N₄TiZr₂ [Pnma] by DFT-HSE06 -> high-frequency dielectric constant 9.53, frequency of the lowest-lying optic mode at the zone centre -93 cm^-1, highest zone-centre phonon wavenumber with the longitudinal-optical (LO) correction 840 cm^-1
NiAs-type BaO, (101̄0) face, 13.0 Å film by mBEEF -> surface ionization potential (IP) 1.99 eV; vs lab value: BaO (Fm-3m): surface ionisation energy 5 eV (photoemission threshold)
Fe₈Ir [I4/mmm] by DFT-r2SCAN -> formation energy per atom -0.08 eV atom⁻¹
Ce₄N₂Se₃ [Pnma] by DFT-r2SCAN -> formation energy per atom -2.08 eV atom⁻¹
Al₆HgO₁₄Sr₄ [P4₂/mnm] by DFT-r2SCAN -> elastic shear modulus 42 GPa, tensile modulus 106 GPa
In₄Se₃Te₂ [P3̄m1] by rev-vdW-DF2 -> average volume per atom 27.5 Å³/atom
GeMgO₆Sc₂ [R3] by HSE06+BSE -> ground-state direct-exciton binding energy 0.928 eV, energy of the lowest optically active exciton 5.413 eV, refractive index n at 589 nm with electron-hole interaction 2.039
monoclinic La₂Si₂O₇(011)/scheelite-type CaZnF₄(001) heterojunction by r2SCAN+rVV10 with HSE06 band edges -> valence-band edge of La₂Si₂O₇ above that of CaZnF₄ 2.36 eV, conduction-band edge of La₂Si₂O₇ above that of CaZnF₄ 1.48 eV
C₄H₂₀B₄Cl₂N₂O₆ [P1̄], +1.6% uniaxial strain along [010] by GW (G0W0 from r2SCAN) -> calculated energy band gap 7.17 eV
As₂Cr [C2/m], +4.5% uniaxial strain along [001] by DFT-r2SCAN -> lowest optical-branch frequency at the BZ center (negative for an imaginary mode) 126.6 cm^-1
Au₃Cu₅Pd₃ [Cm] by DFT-r2SCAN -> Pd 4d partial density of states at the Fermi level per eV per Pd atom 0.28, Cu 3d partial density of states at the Fermi level per eV per Cu atom 0.095, Au 5d partial density of states at the Fermi level per eV per Au atom 0.080
Al₂Au₆BaSn₂ [P1̄] by DFT-r2SCAN -> Ba 5d partial density of states at the Fermi level per eV per Ba atom 0.42, Au 5d partial density of states at the Fermi level per eV per Au atom 0.068, Al 3p partial density of states at the Fermi level per eV per Al atom 0.42, Sn 5s partial density of states at the Fermi level per eV per Sn atom 0.063, Sn 5p partial density of states at the Fermi level per eV per Sn atom 0.44
CuP₁₀ [P1̄], O_P, site 2i at 0.25 0.91 0.55 by r2SCAN+rVV10 with HSE06 band edges -> ZPL energy for hole capture by the 0 charge state 1.03 eV, classical hole capture barrier (q = 0) 0.01 eV
vacancy-ordered double perovskite Cl₆Rb₂Sn [Fm3̄m], +1% uniaxial strain along [001] by MACE-MPA-0 (machine-learned potential) -> strain energy 0.092 meV atom⁻¹, longitudinal stress in uniaxial tension (+) or compression (−) 0.096 GPa
As₄Cd₂Cu₂Sr₃ [P3̄m1], Va_Cu⁰, Cu-rich by DFT-r2SCAN -> formation energy of the unrelaxed defect 0.14 eV
SrNi2F6 [P-31m], (10-10) surface, ending in Ni over 2 F, from the bulk band edges by r2SCAN+U -> surface electron affinity (EA) 2.48 eV
Ga₄GeO₄ [Cmc2₁], on the lattice of Al4GeO4 by DFT-r2SCAN -> calculated minimum direct energy gap 2.631 eV
Ca₃K₂O₁₀Si₃ [P1̄] by DFT-HSE06 -> calculated energy band gap 5.85 eV
PbTe [P6₃/mmc], temperature: 300, bands: hse06, carriers: holes, doping: 19 by strained cells' stresses (r2SCAN+rVV10) -> longitudinal modulus CL as entered in AMSET 76 GPa
cubic perovskite O₃SrV by DFT-r2SCAN -> elastic shear modulus 114 GPa, tensile modulus 288 GPa; vs lab value: shear modulus 90 GPa, Young's modulus 224 GPa
AuPtTi [P4/nmm] by LDA (VWN) -> electronic density of states near the Fermi level (within about 0.2 eV) 0.437 states/eV per atom
NbRh [P4/mmm], Nb and Rh on each other's sites, charge: 0 by DFT-r2SCAN -> E_f (close antisite pair) 1.27 eV
GeTe₂ [P3̄m1], (011̄2) face by r2SCAN+rVV10 -> work function 5.18 eV
MnS₃Sr₂ [Pnma] by DFT-r2SCAN -> maximum phonon frequency 336 cm^-1, ⟨ωph⟩ 173 cm^-1, Debye temperature ΘD based on the mean phonon frequency ⟨ω⟩ 332 K, widest gap in the phonon density of states 11 cm^-1, E_ZPE 32.2 meV atom⁻¹, constant-volume specific heat capacity at 298 K 0.429 J/(g K)
1L-GeSe in contact with W(111) by r2SCAN+rVV10 (remark: the sheet didn't stay whole) -> unrelaxed work of separation W_sep 4.40 J/m², contact work function 4.21 eV
amorphous Si₀.₅₉Mg₀.₂₈Zr₀.₀₈Y₀.₀₅O₁.₃₄N₀.₂₃₇ by r2SCAN+rVV10 (remark: a learned potential made the glass; this method failed its lab check; its conductivities tend to be low) -> kAF (T = 300 K) 0.969 W/m·K, coefficient of thermal diffusivity at room temperature 0.452 mm²/s
amorphous (SiO₂)₀.₈₉(GeO₂)₀.₁₁ by r2SCAN+rVV10 (remark: a learned potential made the glass) -> harmonic cV at 500 K 0.905 J/(g K), harmonic cV at 600 K 0.965 J/(g K)
In₄RhY₅ [P4/mmm] by DFT-r2SCAN -> volume scaling exponent of the magnetic moment 0.93, bulk modulus under hydrostatic loading 68.2 GPa
Cd3BeO4 [Pmn21], holes by r2SCAN with spin–orbit coupling (remark: The undoped crystal's own electrons and holes change the coefficient by 10 μV/K or more up to 10¹⁹ per cm³ at 900 K, and the second set's often at heavier doping and lower temperature too. Those values, of which some even have their sign reversed, hang on the gap, and on giving electrons and holes the same relaxation time. r2SCAN usually makes a gap too narrow. HSE06 gives these bands a gap of 1.84 eV) -> thermoelectric power at 600 K and a carrier density of 1e+18 cm⁻³ 736 μV K⁻¹, thermoelectric power at 600 K and a carrier density of 1e+19 cm⁻³ 541 μV K⁻¹, thermoelectric power at 600 K and a carrier density of 1e+20 cm⁻³ 349 μV K⁻¹, thermoelectric power at 600 K and a carrier density of 1e+21 cm⁻³ 186 μV K⁻¹
AlLu₃ [Pm3̄m] by DFT (LDA) -> average volume per atom 22.6 Å³/atom
Nb₂O₉Sr₃Zn [P3̄m1], (011̄1) face, terminated by Sr₂O₂ (out of Sr₃O₃) over ZnNb₂O₆, from the bulk band edges by DFT-HSE06 -> surface ionization potential (IP) 5.01 eV
O₁₃Sr₂Ti₆ [C2/m] by DFT-r2SCAN -> calculated minimum direct energy gap 0.27 eV, calculated electronic band gap Eg with SOC included 0.13 eV